DFT results

DFT-PBEsol run on GaN2Y (#115), +1.5% biaxial strain in the (110) plane, other dimensions held finished: reciprocal of the direction-averaged inverse hole effective mass = 1.432 m_0, E_strain = 5.553 meV per atom, average in-plane stress (tensile positive) = 4.085 GPa
WC run on rocksalt barium selenide, at 3 GPa finished: reciprocal of the direction-averaged inverse hole effective mass = 0.434 m_0
DFT-PBE run on HfZr3O8 (Amm2) (remark: doubtful) finished: reciprocal of the direction-averaged inverse hole effective mass = 1.598 m_0
DFT-PBEsol run on Ca2Si (Fm-3m) (remark: doubtful) finished: reciprocal of the direction-averaged inverse hole effective mass = 0.502 m_0
GLLB-SC run on fluorite CdF2 (Fm-3m), on the lattice of CaF2 finished: reciprocal of the direction-averaged inverse hole effective mass = 3.346 m_0
DFT-PBEsol run on calcite (calcium carbonate) finished: reciprocal of the direction-averaged inverse hole effective mass = 2.452 m_0
SCAN run on O2SnZn (#99) (remark: doubtful) finished: reciprocal of the direction-averaged inverse hole effective mass = 1.102 m_0
DFT-PBEsol run on wurtzite ZnO (P63mc), at 8 GPa finished: reciprocal of the direction-averaged inverse hole effective mass = 0.442 m_0, arithmetic mean of the Voigt and Reuss shear moduli = 32.28 GPa, modulus of elasticity (Hill average) = 91.43 GPa, C11 = 227.0 GPa, C12 = 166.1 GPa [experiment: ZnO (P63mc) at ambient pressure: C11 209.7 GPa (single crystal, 300 K), C12 121.1 GPa (single crystal, 300 K); ZnO (hexagonal, P63mc) at ambient pressure: Young's modulus 122 GPa (293 K, polycrystal average from single-crystal data); ZnO (wurtzite, P63mc) at ambient pressure: hole mass 0.59 m_e; ZnO (zincite, P63mc) at ambient pressure: shear modulus 46.3 GPa (298 K, isotropic average, constant electric field)]
DFT-PBEsol run on CuGaSSe (#24), 3 + 3 superlattice (remark: doubtful: the gap is so narrow that the bands may be inverted) finished: reciprocal of the direction-averaged inverse hole effective mass = 0.142 m_0
DFT-PBEsol run on cubic perovskite BTO (remark: doubtful) finished: reciprocal of the direction-averaged inverse hole effective mass = 1.145 m_0
AM05 run on perovskite rubidium manganese trifluoride (#221), -2% biaxial strain in the (001) plane finished: reciprocal of the direction-averaged inverse hole effective mass = 2.781 m_0, largest on-site spin moment = 4.479 μB, E_strain = 5.401 meV per atom, average in-plane stress (tensile positive) = -2.794 GPa
GFN1-xTB (tight binding) run on c-boron arsenide, -0.8% biaxial strain in the (111) plane finished: reciprocal of the direction-averaged inverse hole effective mass = 0.204 m_0, E_strain = 2.135 meV per atom, average in-plane stress (tensile positive) = -3.328 GPa
DFT (LDA) run on GaO6Sc3 (#146), +1.2% uniaxial strain along [1-100] (remark: doubtful) finished: reciprocal of the direction-averaged inverse hole effective mass = 1.317 m_0
DFT-PBE run on wurtzite aluminum antimonide (#186), -1.5% biaxial strain in the (0001) plane finished: reciprocal of the direction-averaged inverse hole effective mass = 0.204 m_0, E_strain = 5.009 meV per atom, average in-plane stress (tensile positive) = -1.813 GPa [experiment: unstrained AlSb (F-43m): hole mass 0.4 m_e (mean value)]
DFT-PBEsol run on ordered In0.75Ga0.25N (#166) (remark: doubtful) finished: reciprocal of the direction-averaged inverse hole effective mass = 0.600 m_0
PBE+D3(BJ) run on zinc-blende CdTe (F-43m), +1.5% biaxial strain in the (001) plane, other dimensions held finished: reciprocal of the direction-averaged inverse hole effective mass = 0.145 m_0 [experiment: unstrained CdTe (zincblende, F-43m): hole mass 0.66 m_e (77 K)]